DFT results

| compound | space group | case | theory | result | experiment |
|---|---|---|---|---|---|
| NiAs-type ZrTe | - | - | vdW-DF-cx | V/N 23.9 Å3/atom | volume = 22.75 Å³/atom (diffraction) |
| ordered Ge0.5Si0.5O2 | P21/c | (001) slab, 7.0 Å film | HSE06@PBE | computed lowest direct bandgap 4.882 eV | - |